DFT results

Compound & Space group & Case & Method & Remark & Result & observed \\
\hline
As$_{2}$Cr$_{2}$Eu & I4/mmm & - & r²SCAN & - & energy above the convex hull 0.0 meV per atom; cohesive energy per atom 3.70 eV per atom; density of states at the Fermi level 0.69 per eV per atom; bare electronic specific heat coefficient γ 8.15 mJ/(mol K²); theoretical density 6.75 g/cc & - \\
NiRh6Al5 & Cmmm & - & r²SCAN & - & energy above the convex hull 0.0 meV per atom; cohesive energy per atom 5.59 eV per atom; density of states at the Fermi level 0.23 per eV per atom; bare electronic specific heat coefficient γ 6.6 mJ/(mol K²); theoretical density 8.58 g/cc & - \\
Mo$_{2}$Nb$_{4}$Ti$_{3}$ & C2/m & - & r²SCAN & - & energy above the convex hull 58 meV per atom; cohesive energy per atom 5.68 eV per atom; density of states at the Fermi level 1.08 per eV per atom; bare electronic specific heat coefficient γ 22.95 mJ/(mol K²); theoretical density 7.66 g/cc & - \\
Al$_{4}$PtSr & Cmcm & - & r²SCAN & - & energy above the convex hull 84 meV per atom; cohesive energy per atom 4.26 eV per atom; density of states at the Fermi level 0.28 per eV per atom; bare electronic specific heat coefficient γ 3.96 mJ/(mol K²); theoretical density 5.45 g/cc; formation energy per atom including spin-orbit coupling -0.617 eV per atom & - \\
Ag$_{2}$La$_{3}$Ru & Immm & - & r²SCAN & - & energy above the convex hull 116 meV per atom; cohesive energy per atom 4.17 eV per atom; density of states at the Fermi level 0.72 per eV per atom; bare electronic specific heat coefficient γ 10.20 mJ/(mol K²); theoretical density 7.00 g/cc & - \\
TiAlB4 & P6/mmm & 1 + 1 superlattice & PBEsol+DMFT & - & electronic specific-heat coefficient γ 4.512 mJ/(mol K²) & - \\
Mo4Co3 & P6/mmm & - & r²SCAN & - & energy above the convex hull 121 meV per atom; cohesive energy per atom 5.12 eV per atom; density of states at the Fermi level 0.72 per eV per atom; bare electronic specific heat coefficient γ 11.83 mJ/(mol K²); theoretical density 9.89 g/cc & - \\
O$_{7}$Pt$_{2}$Sc$_{2}$ & Fd$\bar{3}$m & - & r²SCAN & - & vibrational entropy S$_{vib}$ at T = 50 K 7 J/(mol K); vibrational entropy S$_{vib}$ at T = 100 K 36 J/(mol K); vibrational entropy S$_{vib}$ at T = 200 K 111 J/(mol K); vibrational entropy S$_{vib}$ at T = 298 K 182 J/(mol K); vibrational entropy S$_{vib}$ at T = 600 K 341 J/(mol K); vibrational entropy S$_{vib}$ at T = 1000 K 473 J/(mol K) & - \\
LiAlGe & F-43m & - & PBEsol & - & lowest zone-center optical phonon frequency (negative if imaginary) 292.6 1/cm; mean linear expansion coefficient α at 300 K 13.72 ppm/K; heat-capacity-weighted average of the mode Grüneisen parameters at 300 K 1.196; heat capacity C$_{p}$ at 300 K 66.72 J/(mol K); S at 298.15 K 73.29 J/(mol K) & - \\
Cu2 Sm1 Sn2 & P4/nmm, tetragonal & - & r²SCAN & 4f levels left out & energy above the convex hull 4 meV per atom; density of states at the Fermi level 0.31 per eV per atom; bare electronic specific heat coefficient γ 3.65 mJ/(mol K²); theoretical density 8.32 g/cc; formation energy per atom including spin-orbit coupling -0.425 eV per atom & - \\
Ge$_{2}$LaNiZn & P4/nmm & - & r²SCAN & - & energy above the convex hull 0.0 meV per atom; cohesive energy per atom 4.26 eV per atom; density of states at the Fermi level 0.36 per eV per atom; bare electronic specific heat coefficient γ 4.25 mJ/(mol K²); theoretical density 7.45 g/cc & - \\
La4Ti2MgZnN2 & I4/mmm & - & PBEsol+DMFT & - & electronic specific-heat coefficient γ 65.03 mJ/(mol K²) & - \\
Si$_{2}$Sr$_{3}$Zn$_{4}$ & C2/m & - & r²SCAN & - & energy above the convex hull 25 meV per atom; cohesive energy per atom 2.69 eV per atom; density of states at the Fermi level 0.48 per eV per atom; bare electronic specific heat coefficient γ 10.17 mJ/(mol K²); theoretical density 4.42 g/cc & - \\
As$_{2}$Cu$_{2}$Sr & - & slab model of the (100) surface, thickness: approx. 11 Å, indexing: ordered cell, substitution: Ni for outermost Cu & PBEsol+DMFT & - & electronic specific-heat coefficient γ 7.860 mJ/(mol K²) & - \\
Co$_{12}$P$_{7}$Yb$_{2}$ & P$\bar{6}$ & - & r²SCAN & - & energy above the convex hull 0.0 meV per atom; cohesive energy per atom 4.72 eV per atom; density of states at the Fermi level 0.46 per eV per atom; bare electronic specific heat coefficient γ 22.9 mJ/(mol K²); theoretical density 8.57 g/cc; formation energy per atom including spin-orbit coupling -0.701 eV per atom & - \\
iron oxyfluoride (FeOF) & Pmn2$_{1}$ & - & r2SCAN+U & - & constant-volume heat capacity at 50 K 6.6 J/(mol K); constant-volume heat capacity at 100 K 24.3 J/(mol K); constant-volume heat capacity at 200 K 48.3 J/(mol K); constant-volume heat capacity at 298 K 59.4 J/(mol K); constant-volume heat capacity at 600 K 70.2 J/(mol K); constant-volume heat capacity at 1000 K 73.2 J/(mol K) & - \\
B$_{2}$K$_{2}$S$_{7}$ & C2/c & - & r²SCAN & - & vibrational entropy S$_{vib}$ at T = 50 K 36 J/(mol K); vibrational entropy S$_{vib}$ at T = 100 K 100 J/(mol K); vibrational entropy S$_{vib}$ at T = 200 K 207 J/(mol K); vibrational entropy S$_{vib}$ at T = 298 K 289 J/(mol K); vibrational entropy S$_{vib}$ at T = 600 K 459 J/(mol K); vibrational entropy S$_{vib}$ at T = 1000 K 593 J/(mol K) & - \\
Ca$_{2}$CdCuO$_{4}$ & Cmmm & - & PBEsol+DMFT & - & electronic specific-heat coefficient γ 1.784 mJ/(mol K²) & - \\
Au$_{2}$Ba$_{2}$Ga & C2/m & - & r²SCAN & - & energy above the convex hull 69 meV per atom; cohesive energy per atom 3.44 eV per atom; density of states at the Fermi level 0.61 per eV per atom; bare electronic specific heat coefficient γ 7.20 mJ/(mol K²); theoretical density 7.92 g/cc; formation energy per atom including spin-orbit coupling -0.695 eV per atom & - \\
Ga$_{6}$NiRh$_{5}$ & C2/m & - & r²SCAN & - & energy above the convex hull 27 meV per atom; cohesive energy per atom 4.72 eV per atom; density of states at the Fermi level 0.29 per eV per atom; bare electronic specific heat coefficient γ 8.3 mJ/(mol K²); theoretical density 10.29 g/cc & - \\
RuZrVN2 & R3m & - & PBEsol+DMFT & - & electronic specific-heat coefficient γ 25.935 mJ/(mol K²) & - \\
Ga$_{4}$ScZn & Immm & - & r²SCAN & - & energy above the convex hull 63 meV per atom; cohesive energy per atom 3.09 eV per atom; density of states at the Fermi level 0.28 per eV per atom; bare electronic specific heat coefficient γ 3.96 mJ/(mol K²); theoretical density 6.36 g/cc & - \\
B2 RhAl & Pm-3m & - & PBEsol+DMFT & - & electronic specific-heat coefficient γ 1.176 mJ/(mol K²) & - \\
Bi$_{2}$IrMg$_{6}$ & Immm & - & r2SCAN+rVV10 & - & energy above the convex hull 60 meV per atom; cohesive energy per atom 2.87 eV per atom; density of states at the Fermi level 0.30 per eV per atom; bare electronic specific heat coefficient γ 6.48 mJ/(mol K²); theoretical density 5.59 g/cc; formation energy per atom including spin-orbit coupling -0.237 eV per atom & - \\
niobium arsenide (NbAs) & I4$_{1}$md & - & r²SCAN & - & constant-volume heat capacity at 50 K 7.4 J/(mol K); constant-volume heat capacity at 100 K 25.8 J/(mol K); constant-volume heat capacity at 200 K 41.4 J/(mol K); constant-volume heat capacity at 298 K 45.8 J/(mol K); constant-volume heat capacity at 600 K 48.8 J/(mol K); constant-volume heat capacity at 1000 K 49.4 J/(mol K) & heat capacity 46.08 J/(mol K) (Weyl semimetal phase, single crystal, 300 K, thermal relaxation calorimetry) \\
CNbPTi & P$\bar{3}$m1 & - & r²SCAN & - & energy above the convex hull 13 meV per atom; cohesive energy per atom 6.56 eV per atom; density of states at the Fermi level 0.21 per eV per atom; bare electronic specific heat coefficient γ 2.00 mJ/(mol K²); theoretical density 5.81 g/cc & - \\
As$_{2}$O$_{2}$TiY$_{2}$Zn & P$\bar{4}$m2 & - & r²SCAN & - & energy above the convex hull 108 meV per atom; cohesive energy per atom 5.34 eV per atom; density of states at the Fermi level 0.38 per eV per atom; bare electronic specific heat coefficient γ 7.20 mJ/(mol K²); theoretical density 5.69 g/cc & - \\
willemite-type zinc germanate (Zn2GeO4) & - & - & r²SCAN & - & constant-volume heat capacity at 50 K 25.9 J/(mol K); constant-volume heat capacity at 100 K 63.0 J/(mol K); constant-volume heat capacity at 200 K 106.4 J/(mol K); constant-volume heat capacity at 298 K 130.9 J/(mol K); constant-volume heat capacity at 600 K 160.3 J/(mol K); constant-volume heat capacity at 1000 K 168.7 J/(mol K) & heat capacity 131.86 J/(mol K) (298.15 K) \\
AlB$_{2}$Fe$_{5}$Hf$_{2}$ & P4/mbm & - & r²SCAN & - & energy above the convex hull 164 meV per atom; cohesive energy per atom 5.51 eV per atom; density of states at the Fermi level 0.61 per eV per atom; bare electronic specific heat coefficient γ 14.5 mJ/(mol K²); theoretical density 9.81 g/cc; formation energy per atom including spin-orbit coupling -0.313 eV per atom & - \\
N$_{20}$Si$_{20}$W$_{60}$ glass & - & - & r²SCAN & a learned potential made the glass & density of states at the Fermi level 0.43 per eV per atom; noninteracting Sommerfeld coefficient 1.2 ×10⁻⁴ k_B/K per atom & - \\
AuPtTi & P4/nmm & (001)-oriented surface, thickness t = 8.5 Å & PBEsol+DMFT & - & electronic specific-heat coefficient γ 10.332 mJ/(mol K²) & - \\
As$_{4}$CdGeIn$_{2}$ & I$\bar{4}$2m & - & r2SCAN+rVV10, quasi-harmonic to first order, at constant pressure, with the electrons' part, if any & - & C$_{P}$ (r²SCAN, T = 300 K) 189.6 J/(mol K) & - \\